Values from experiment

compound, source, unit cell volume [Å³]
"H7C2SN3 (P21/c, Z = 4, 298 K, diffraction)", experimental, 497.5
"KCoF3 (cubic perovskite, Pm-3m, Z = 1, X-ray diffraction)", experimental, 67.47
"Cs2CrCl4 (tetragonal, I4/mmm, 14 atoms per cell)", experimental, 447.6
"ErFe3B4O12 (R32, hexagonal axes, Z = 3, 296 K, diffraction)", experimental, 601.6
"Sr3Li6Ta2O11 (Pmma, Z = 2, 298 K, diffraction)", experimental, 515.1
"NiS2 (Pa-3, Z = 4, powder)", experimental, 184
"Cs2PbCl6 (Fm-3m, 36 atoms per cell, experimental value quoted from earlier work)", experimental, 1130
"EuMg2Bi2 (P-3m1, 5 atoms per cell, single crystal, single-crystal X-ray diffraction at 200 K)", experimental, 154.6
"Pr2Ir2O7 (cubic pyrochlore, Fd-3m, Z = 8, single crystal, 100 K, single-crystal synchrotron X-ray diffraction)", experimental, 1119
"NiPbO3 (R3c, hexagonal axes, Z = 6)", experimental, 351
"CaBr2 (Pnnm, Z = 2, diffraction)", experimental, 196.4
"Eu2Cd2As3 (C2/m, Z = 4, 300 K, diffraction)", experimental, 721.4
"AlRe2 (I4/mmm, Z = 2, powder)", experimental, 85.08
"Ni4W (tetragonal b.c., ordered, I4/m, Z = 2, X-ray diffraction)", experimental, 116.7
"Pr7Co6Al7 (P4/mbm, Z = 2)", experimental, 803.5
"ZrN (cubic, Fm-3m, Z = 4, 298 K)", experimental, 94.82